Computed values

We ran r2SCAN+rVV10 on triclinic C12H16O3 (space group P-1) and found that its hole mass (at 10° from a) is 16 m_e and its hole mass (at 13° from b) is 27 m_e.
When tetragonal Y3Rh2Ag (space group P4/mmm) (on the lattice of Sc3Rh2Ag) is calculated with HSE06 hybrid DFT, the density of states within about 0.2 eV of the Fermi level is 0.354 states/eV per atom.
We ran r2SCAN meta-GGA on KCoNp2S4 (space group Cmcm) and found that its field gradient Vzz (K) is -0.66 ×10²¹ V/m², its field gradient's asymmetry (K) is 0.59, its quadrupole coupling size (K) is 0.958 MHz, its highest NQR line (K) is 0.506 MHz, its field gradient Vzz (Co) is 3.70 ×10²¹ V/m² and its field gradient's asymmetry (Co) is 0.03.
We ran HSE06 hybrid DFT on Mn2Sb3O6Cl (space group P2/c) and found that its calculated least direct gap is 3.25 eV and its calculated band gap with spin-orbit coupling is 3.24 eV.
When TiNb2O7 (space group P1) is calculated with HSE06 hybrid DFT, the static dielectric constant is 38.3.
We ran r2SCAN meta-GGA on Zr2Rh on GaN(0001) and found that its interface energy is -2.42 J/m².
We ran r2SCAN+rVV10 on monoclinic SbS2 (space group C2/m) and found that its mean on site force constant (Sb) is 115 N/m and its mean on site force constant (S) is 119 N/m.
When PdRuF6 (space group P-31c) is calculated with r2SCAN meta-GGA, the shear modulus is 22.5 GPa, the Young's modulus is 58.3 GPa, the Poisson ratio is 0.30, the density is 5.15 g/cm³, the hydrostatic bulk modulus is 47.2 GPa and the universal anisotropy index is 0.89.
We ran r2SCAN meta-GGA on monoclinic Fe2Pd8Cu (space group C2/m) and found that its states at the Fermi level is 0.61 per eV per atom.
We ran r2SCAN meta-GGA on cubic Sr3Ga2O6 (space group Pa-3) (no spin) and found that its density is 4.74 g/cm³ and its cohesive energy is 5.22 eV/atom.
We ran r2SCAN meta-GGA on monoclinic Ca3Au7Ge4 (space group C2/m) and found that its states at the Fermi level is 0.32 per eV per atom.
When triclinic C9H7N5 (space group P-1) is calculated with r2SCAN+rVV10, the volume is 9.8 Å³ per atom. Measurements on it find a volume of 10.68 Å³/atom (293 K, diffraction).
When RbK2TiBr6 (space group P1) is calculated with HSE06 hybrid DFT, the sizes of the largest moments within atomic spheres (Ti) is 0.88 μB.
When orthorhombic Ti2MoAl3 (space group Cmmm) is calculated with HSE06 hybrid DFT, the formation energy is -0.38 eV per atom.
When monoclinic RbMnF4 (space group P2_1/c) is calculated with r2SCAN+U (remark: without LO-TO splitting), the highest zone-center phonon frequency is 626 cm⁻¹.
We ran r2SCAN meta-GGA on CaTaO2N (space group I4/mcm) and found that its calculated least direct gap is 1.68 eV and its calculated band gap with spin-orbit coupling is 1.52 eV. Experiment gives CaTaO2N (Pnma) an optical gap of 2.4 eV (powder, diffuse reflectance onset). Experiment gives CaTaO2N (perovskite, Pnma) an optical gap of 2.4 eV (powder, 298 K, diffuse reflectance onset).
When tetragonal Mg4Pt5Al (space group P4/mmm) is calculated with r2SCAN meta-GGA, the colour CIELAB (L*) is 81, the colour CIELAB (a*) is 3, the colour CIELAB (b*) is 1 and the colour CIELAB (C*) is 3.
When the tetragonal Cd5S4Te(100) surface (space group I-4m2) (6.3 Å film) is calculated with DFT (PBEsol), the surface energy is 0.40 J/m².
When tetragonal BeSn2Si2O7 (space group P-42_1m) is calculated with r2SCAN meta-GGA, the electronic permittivity by r2SCAN is 3.99.
When the monoclinic LaY15O24(001) surface (space group C2) (outermost layer YO3, subsurface 2 Y, from the bulk band edges) is calculated with HSE06 hybrid DFT, the surface electron affinity is 0.38 eV.
We ran r2SCAN meta-GGA on CaPd12Bi3 (space group P4/mmm) and found that its unscreened plasma energy of free electrons is 2.47 eV, its least unscreened plasma energy over polarisations is 1.77 eV, its plasmonic quality −ε1/ε2 at 633 nm is 0.09, its sunlight absorbed by an opaque piece is 38 %, its daylight through a 10 nm film is 15 % and its width of hyperbolic range is 0.00 eV.
When monoclinic La4Al2O9 (space group P2_1/c) is calculated with HSE06 hybrid DFT, the calculated least direct gap is 5.77 eV, the density is 5.30 g/cm³ and the energy above competing phases is -7 meV/atom.
We ran r2SCAN meta-GGA on MnPt3 (space group P63/mmc) and found that its elastic constant C13 is 153.7 GPa, its elastic constant C33 is 343.6 GPa, its elastic constant C44 is 53.48 GPa, its largest spin moment on one atom is 4.151 μB, its Poisson's ratio (Hill average) is 0.350 and its longitudinal speed of sound in a polycrystal is 4.243 km/s. Experimentally, MnPt3 (phase not stated) has an ordered moment of 3.6 μB (for Mn, 77 K, atomically ordered).
When PdAg4Au4 (space group I4/mmm) is calculated with r2SCAN meta-GGA, the field gradient Vzz (Pd) is 1.63 ×10²¹ V/m², the field gradient's asymmetry (Pd) is 0.00, the quadrupole coupling size (Pd) is 26.1 MHz, the highest NQR line (Pd) is 7.82 MHz, the field gradient Vzz (Ag) is -1.28 ×10²¹ V/m² and the field gradient's asymmetry (Ag) is 0.38.